First-principles data

When a Cu(110) contact to 1L SnS2 is calculated with r2SCAN+rVV10 with HSE06 band edges (remark: the sheet didn't stay whole; this method failed a lab check: a barrier's change between two contacts, against spectra), the Φ_Bn is 0.538 eV and the Φ_Bp is 1.93 eV.
When Co3CrO8 [C2/m] is calculated with r2SCAN+U+rVV10, the net moment μ_net of the free-standing layer is 3 μB per formula unit, the monolayer thickness between outermost atomic centers is 1.90 angstrom, the relaxation strain of the exfoliated layer is -0.2 %, the layer-to-layer distance in the crystal is 4.39 angstrom and the shortest distance between atoms in adjacent layers is 2.96 angstrom.
When Co7B3 [P6_3mc] is calculated with r2SCAN meta-GGA, the mean Bader atomic volume of cobalt is 9.7 Å3 and the mean Bader atomic volume of boron is 7.3 Å3.
When TlAgF4 [R-3m] is calculated with HSE06 hybrid DFT, the theoretical smallest direct band-gap energy E_g,dir is 1.49 eV and the theoretical E_g^SOC is 1.36 eV.
We ran HSE06 hybrid DFT on Na5CuO2(CO3) [Pmm2] and found that its theoretical energy gap is 3.25 eV.
We ran r2SCAN meta-GGA on Fe6CoAl [P4/mmm] and found that its mean Bader atomic volume of iron is 12.5 Å3, its mean Bader atomic volume of cobalt is 11.8 Å3 and its mean Bader atomic volume of aluminum is 7.9 Å3.
When LiYbBi [Pnma] is calculated with r2SCAN+rVV10, the CIELAB lightness L* is 68, the CIELAB a* (+ red, − green) is -1, the b* (CIELAB color) is -6 and the CIELAB chroma is 6.
When Zr3Rh4Ge4 [Immm] is calculated with r2SCAN meta-GGA, the reflectivity at 450 nm is 50 %, the reflectivity at 550 nm is 54 %, the reflectivity at 633 nm is 53 % and the reflectivity at 650 nm is 53 %.
When CrPt6Zn [P4/mmm] is calculated with r2SCAN meta-GGA, the largest magnetic moment from the spin density integrated over an atomic sphere is 3.02 μ_B.
When Rn [Fm-3m] is calculated with r2SCAN+D3(BJ), the modulus of rigidity (Hill average) is 1.97 GPa, the VRH Young's modulus is 4.92 GPa, the C11 is 4.82 GPa, the C12 is 2.51 GPa and the C44 is 2.81 GPa.
We ran DFT-LDA on ordered AlAs0.8Sb0.2 [I-4] (uniaxial strain ∥ [001]: +2.25%) and found that its theoretical direct band gap is 1.506 eV.
We ran r2SCAN meta-GGA on a neutral missing Zn atom in Au3Zn (R2) (Zn-rich regime) and found that its E_form is 0.80 eV.
When ZnLuAlSe4 [I-4] is calculated with r2SCAN meta-GGA, the harmonic mean of the directional hole effective masses is 1.591 mₑ, the modulus of rigidity (Hill average) is 11.70 GPa, the VRH Young's modulus is 31.40 GPa, the C11 is 51.62 GPa and the C12 is 23.51 GPa.
When CdNpO4 [Cmmm] is calculated with r2SCAN+U, the hull distance is 0.0 meV per atom and the mass per unit volume is 8.15 g/cm^3.
When ZrNi4Zn [F-43m] is calculated with r2SCAN meta-GGA, the cell volume per atom is 12.6 Å³ per atom.
When NaCrPuO6 [C2/c] is calculated with r2SCAN+U, the width of the fully spin-polarized energy window below the VBM is 0.72 eV and the opposite-spin CBM relative to the overall CBM is 0.05 eV.
We ran MACE-MPA-0 (machine-learned potential) on Pb2O3 (lead sesquioxide) [P2_1/c] and found that its cell volume per atom is 16.4 Å³ per atom. In experiments on it, the volume is 15.28 Å³/atom (diffraction).
We ran r2SCAN meta-GGA on Cd4Te3S [Pmm2] and found that its Kurtz–Perry effective second-harmonic generation coefficient d_KP is 42.4 pm/V, its largest nonlinear optical coefficient d with fundamental and second harmonic polarised in the same direction is 61.4 pm/V and its Miller coefficient is 0.183 pm/V.
We ran r2SCAN meta-GGA on hexagonal barium titanium oxide and found that its theoretical smallest direct band-gap energy E_g,dir is 2.24 eV. Experiment gives BaTiO3 (P4mm) a smallest direct gap of 3.05 eV (298 K, optical absorption).
When Sr2Au3Zn4Ga [P-4m2] is calculated with r2SCAN meta-GGA (remark: metallic, and in good metals electrons carry most of the heat), the Pugh's ductility index (B/G) is 4.41, the longitudinal acoustic velocity is 3.23 km/s, the transverse speed of sound is 1.35 km/s, the average speed of sound is 1.52 km/s, the Debye temp. is 164 K and the glass limit of κ_lat is 0.43 W/m·K.
When substitutional Se on the I site in HfI4 (hafnium(IV) iodide) [C2/c] (8f (0.06, 0.12, 0.62), growth conditions giving the lowest defect formation energy) is calculated with r2SCAN+rVV10 with HSE06 band edges, the formation energy E_f of the defect with charge +1 for a Fermi level at the top of the valence band is 1.36 eV, the formation energy E_f of the defect with charge 0 for a Fermi level at the top of the valence band is 1.84 eV and the formation energy E_f of the defect with charge -1 for a Fermi level at the top of the valence band is 2.66 eV.
We ran r2SCAN meta-GGA on MoFe3Au3ZnSn [P4mm] and found that its mass per unit volume is 11.75 g/cm^3, its ΔE vs. competing phases is 68 meV per atom and its cohesive energy is 3.87 eV atom⁻¹.
We ran r2SCAN+rVV10 with HSE06 band edges on the Im-3 CoSb3(110)/P-4m2 CdZnTe2(100) [zincblende (110)] interface and found that its VBO (film − the substrate) is 0.77 eV.
We ran r2SCAN with HSE06 band edges on substitutional Li on the Zn site in BiZn2VO6 [P-1] (Wyckoff site 2i, x = 0.28, y = 0.39, z = 0.67) and found that its (−1/0) defect level above the top of the valence band is 0.97 eV and its (−1/0) defect level below the bottom of the conduction band is 3.07 eV.
When TiFe5 [F-43m] is calculated with SevenNet-l3i5 (machine-learned potential), the incompressibility is 123 GPa.
When Er(OH)2Br [P2_1/m] is calculated with r2SCAN+rVV10, the cell volume per atom is 12.2 Å³ per atom.
We ran r2SCAN+rVV10 on C13H20BNO2 [P-1] and found that its theoretical smallest direct band-gap energy E_g,dir is 4.03 eV.
We ran r2SCAN meta-GGA on LiMn4Ru2Pt4Cu [P4/mmm] and found that its magnetic moment is 0.00 Bohr magnetons per atom.
We ran WC+SOC on Pd2In3 [P-3m1] (-1.2% biaxial strain parallel to (0001)) and found that its density of states N(E) averaged over approximately E_F ± 0.2 eV is 0.289 states/eV per atom.
We ran r2SCAN+rVV10 on the (112) TiMoCo2Ge2 surface [P-4m2] (nonmagnetic calculation) and found that its VBM depth below vacuum is 4.55 eV.
We ran r2SCAN+rVV10 on AgCd2GaSe4 [I-42m] and found that its incompressibility is 57 GPa.
We ran r2SCAN+rVV10 on RhSbS [P2_13] and found that its cell volume per atom is 18.4 Å³ per atom.